When Ca1 Mg2 (P63/mmc, #194) is calculated with DFT (r2SCAN), the r2SCAN square-wire resistivity ρ (w = 8 nm, T = 300 K) is 26.2 μΩ·cm.
We ran r2SCAN+rVV10 on Ga1 P1 Si6 (I-4, #82) and found that its V/N is 20.0 A^3/atom.
We ran DFT-PBEsol on calcite calcium carbonate (R-3c, #167) (ε_biax = -0.8% in the (0001) plane) and found that its V/N is 12.1 A^3/atom. When unstrained CaCO3 (R-3c) is measured, the volume is 12.27 Å³/atom (diffraction).
We ran DFT-PBE on C3 Hf2 Ti1 (001) (Immm, #71) (14.3 Å thick layer) (remark: doubtful: it includes the strain energy of another functional's geometry) and found that its surface energy γ is 3.60 J m-2.